Calculated properties

r²SCAN+rVV10 predicts that Lu₂NCl₂ (space group No. 164) has a spectral width of the transparent region above the lowest plasmon frequency of 0.00 eV, a bandwidth of hyperbolic dispersion of 1.22 eV, a C*ab of 18, a CIELAB L* of 49, an a* (CIE 1976 L*a*b*) of 15 and a b* of 9.
r²SCAN+rVV10 gives SnCsBr₂Cl (space group No. 123) a magnetization M of 0.00 μ_B/atom.
PBE+D3(BJ) predicts that a sheet of SnPbI₆ (space group No. 146) (2-layer) has a cleavage energy Ecl of 0.23 J m⁻².
a learned potential, in random cells that it relaxed and DFT didn't predicts that ZnRh₂Co (space group No. 225) (pair: Co Zn) has an E_ord (MLIP) of 5 meV atom⁻¹.
PBEsol predicts that Cr₃KSiO₈ (space group No. 8) (remark: the magnetic order is undecided) has a magnetization M of 0.54 μ_B/atom.
HSE06 gives LiAsSe₂ (space group No. 14) a theoretical energy gap of 2.53 eV. Measurements on LiAsSe2 (Cc) find a band gap of 1.11 eV (powder).
HSE06 gives TaLiRb₂O₄ (space group No. 13) a theoretical energy gap of 5.37 eV.
the Bethe-Salpeter equation (on r²SCAN's bands, from G0W0's gap) gives Cs₂SiOS₂ (space group No. 12) a theoretical energy of the lowest optically active exciton (with Eg from G0W0) of 4.87 eV.
HSE06 predicts that PaLuO₄ (space group No. 166) has a theoretical energy gap of 4.83 eV.
HSE06 gives LuNaCs₂Cl₆ (space group No. 164) a theoretical direct band gap of 6.73 eV.
r2SCAN gives W₃PbO₉ (space group No. 191) a density of 8.28 g/cm^3, a signed distance to the hull of all other phases (positive above) of 16 meV atom⁻¹, an energy of cohesion of 6.18 eV atom⁻¹ and a density of states at the Fermi level of 0.17 per eV per atom.
r²SCANh predicts that NbMoO₆H (space group No. 1) has a magnetization M of 0.00 μ_B/atom.